DFT results

Compound; Space group; System; Functional; Result; experiment
LuBiF6; Pmn21; -; DFT (r2SCAN); "crystallographic density Dx 7.99 g/cm³; E_hull (compound itself excluded from the hull) 2 meV per atom; cohesive energy Ec 4.99 eV atom⁻¹"; -
orthorhombic CsLi2Bi; Pmmn; -; hybrid DFT (HSE06); calculated Eg^dir 0.84 eV; -
C40 NbSi2; -; -; DFT (r2SCAN); calculated bandgap 0.0 eV; band gap = 0 eV (a metal, no gap)
monoclinic HgCl; P2_1/c; -; hybrid DFT (HSE06); calculated Eg^dir 3.61 eV; -
orthorhombic BaSiO3; P2_12_12_1; -; hybrid DFT (HSE06); enthalpy of formation -3.1 eV atom⁻¹; formation enthalpy = -1628 kJ/mol (298 K, calorimetry)
orthorhombic NaLiAuSb; Pmmn; -; r²SCAN+rVV10; total magnetic moment per atom 0.0 Bohr magnetons per atom; -
tetragonal Sr2Co2O5; P4/mmm; N_O (site 2 of 2), dopant: N, 20%; LAK; "total magnetization of the cell 6.085 μ_B; highest spin moment of any atom 2.288 μ_B"; -
Si(OH)4; I41/a; -; r²SCAN+rVV10; enthalpy of formation -1.7 eV atom⁻¹; Si(OH)4 (phase not stated): formation enthalpy = -1481.1 kJ/mol (298 K)
tetragonal WMo2; I4/mmm; -; DFT-PBE; "mean density of states in a window of roughly ±0.2 eV centred on EF 0.572 states/eV per atom; Fermi-surface average of vF 6.985 10⁵ m/s; arithmetic mean of the Voigt and Reuss shear moduli 129.3 GPa; Hill-averaged Young's modulus 335.2 GPa; c11 477.2 GPa; c12 173.0 GPa"; -
Al2Se3; Cc; -; hybrid DFT (HSE06); "calculated Eg^dir 2.92 eV; crystallographic density Dx 3.79 g/cm³"; band gap = 3.1 eV, density = 3.91 g/cm³ (monoclinic)
rhombohedral BaTiO3; -; -; hybrid DFT (HSE06); calculated bandgap 3.7 eV; BaTiO3 (P4mm): band gap = 3.3 eV (n-type)
cubic Ga4GeS4; Pa-3; -; r²SCAN+rVV10; total magnetic moment per atom 0.0 Bohr magnetons per atom; -